Simulation summary

## Nb2O5 [Pmmn], no spin
r2SCAN results
calculated smallest direct gap: 3.42 eV
observed: Nb2O5 (orthorhombic, Pbam): band gap 3.5 eV

## ottemannite ditin trisulfide [No. 62]
LDA results
heat of formation: -0.46 eV/atom
observed: formation enthalpy -263.59 kJ/mol (298 K)

## Ba5Bi2 [No. 15]
r2SCAN+rVV10 shifted to the HSE06 gap results
calculated absorption onset relative to the band gap: 0.03 eV
direct absorption onset at α = 10 μm⁻¹: 0.58 eV
direct optical absorption coefficient α at λ = 589 nm: 32 per μm
ideal solar cell efficiency for a 0.5 μm thick absorber with direct absorption only: 0.6 %

## Sr3ZrV2O9 [No. 5]
HSE06 results
calculated smallest direct gap: 2.29 eV

## Y2ZrO5 [No. 62]
r2SCAN results
volume per atom: 11.8 Å³/atom

## CrNb5O6 [No. 123], double counting: following, bands: r2scan, kelvin: 600
r2SCAN+DMFT at 600 K results
magnetic-ion contribution to the states at the poorer edge of the DMFT gap (0 if there is no gap or a wide band sets it): 0.00 %

## Y2ZnSn [No. 11]
r2SCAN results
total spin moment M_spin with spin–orbit coupling (SOC): 0.56 μB per formula unit

## MgMnSe2 [R-3m]
r2SCAN results
distance to the convex hull: 37 meV/atom
crystal binding energy relative to isolated atoms: 3.67 eV/atom
mass per unit volume: 4.83 g/cc

## Sc2AlB2N5 [No. 160], P = 1.5 GPa
optB88-vdW results
calculated bandgap: 0.00 eV

## LiEu3O4 [No. 62]
r2SCAN results
bulk modulus divided by modulus of rigidity: 1.74
longitudinal wave speed cL: 4.78 km s⁻¹
vt: 2.72 km s⁻¹
mean sound velocity vm: 3.03 km s⁻¹
Debye temperature: 372 K
minimum phonon thermal conductivity: 0.97 W/m·K

## PbSnTe2 [No. 166]
perturbation theory (r2SCAN) results
clamped-ion permittivity ε∞ used for AMSET transport calculations: 33.4

## CrIr5P [No. 123]
r2SCAN results
heat of formation: -0.26 eV/atom

## SnHfBr6 [No. 12]
HSE06+D3 results
mass per unit volume: 4.702 g/cc
nearest-neighbor distance averaged over all atoms: 2.645 Å
unit-cell parameter a: 6.972 Å
unit-cell parameter c: 6.891 Å
interaxial angle β in the conventional cell: 106.9 °
mean distance d_avg of the 6 nearest atoms from the Hf site: 2.603 Å

## SrMg2Ir2 [No. 139], 193Ir Mössbauer effect
r2SCAN results
Ir isomer shift δ (vs. Ir metal): 1.98 mm/s

## K2TiS3 [No. 15]
r2SCAN+rVV10 results
electron mass parallel to the c-axis: 0.42 m₀
electron effective mass m* parallel to the reciprocal axis a*: 7.2 m₀
electron mass parallel to the b-axis: 15 m₀

## chalcopyrite silver gallium ditelluride, Ag_Ga
r2SCAN+rVV10 with HSE06 band edges results
no. of unpaired electrons for defect charge -1: 1
no. of unpaired electrons for defect charge -2: 0.00

## MgCu5In7 [No. 44]
r2SCAN results
volume-normalized absorption cross section of a small nanosphere in water (400–700 nm): 8.9 μm²/μm³
volume-normalized absorption cross section of a small nanosphere in water (700–1350 nm): 1.9 μm²/μm³

## CrCuAl2 [No. 123]
r2SCAN results
product of resistivity and electron mean free path along the least favourable axis: 15.6 ×10⁻¹⁶ Ω m²

## Sm2CdGe2 [P4/mbm]
r2SCAN results
unscreened Drude plasma frequency ħω_p: 2.80 eV
lowest bare plasma energy over all polarisations: 2.57 eV
lowest plasmon excitation energy: 14.43 eV
solar absorptance at zero transmittance: 51 %
luminous transmittance of a 10 nm thick film: 21 %
spectral width of the hyperbolic regime: 0.00 eV

## CuInHfS4 [No. 74], Mg_Cu, at the chemical potential limit most favorable to the defect
r2SCAN with HSE06 band edges results
remark: further charges may be stable
midgap formation energy: -0.36 eV

## Pt2Pd2SiGe [No. 99], (1,1) superlattice
SCAN results
remark: doubtful: it includes the strain energy of another functional's geometry
heat of formation: -0.65 eV/atom

## LiCoS2 [P-3m1]
HSE06 results
calculated bandgap: 1.79 eV

## La2YSe4 [No. 63]
r2SCAN+rVV10 results
ε2^inter(3 eV): 2.7
ε2^inter(5 eV): 9.1

## monoclinic bismuth manganese trioxide [No. 15]
r2SCAN+U results
total magnetic moment per atom: 0.80 Bohr magnetons per atom
observed: saturation moment per atom 0.784 μB (monoclinic distorted perovskite, magnetization)